KAg2VS4 (space group Pma2); r2SCAN+rVV10; energy above the convex hull of competing phases: 35 meV/atom
GeSb2SeTe3 (space group R3m), freestanding sheet, layer count 1; rev-vdW-DF2; cleavage energy E_cl: 0.43 J m-2
tetragonal BiOBr (space group P4/nmm); optB86b-vdW; density: 7.98 g/cm³; energy above the convex hull of competing phases: -92 meV/atom [observed: density 8.08 g/cm³ (tetragonal, 298 K)]
RaTiO3 (space group C222_1); r²SCAN; net magnetization: 0.00 μB/atom
LiZn3 (space group P6_3/mmc); GGA-PBE; cell volume per atom: 14.5 Å³/atom
CaCu3Co4O12 (space group Im-3); r2SCAN+U; E_f: -1.21 eV per atom
CaIBr (space group I4/m); GGA-PBE; calculated E_g (direct): 4.16 eV
Na2S (space group P-62m), compare: structure; GGA-PBE; PBE-optimized volume: 21.54 Å³/atom; formation energy ΔE_f at the Perdew–Burke–Ernzerhof level: -1.038 eV per atom [observed: Na2S (Fm-3m): volume 23.39 Å³/atom (diffraction), formation enthalpy -365 kJ/mol (298 K, thermochemical tables)]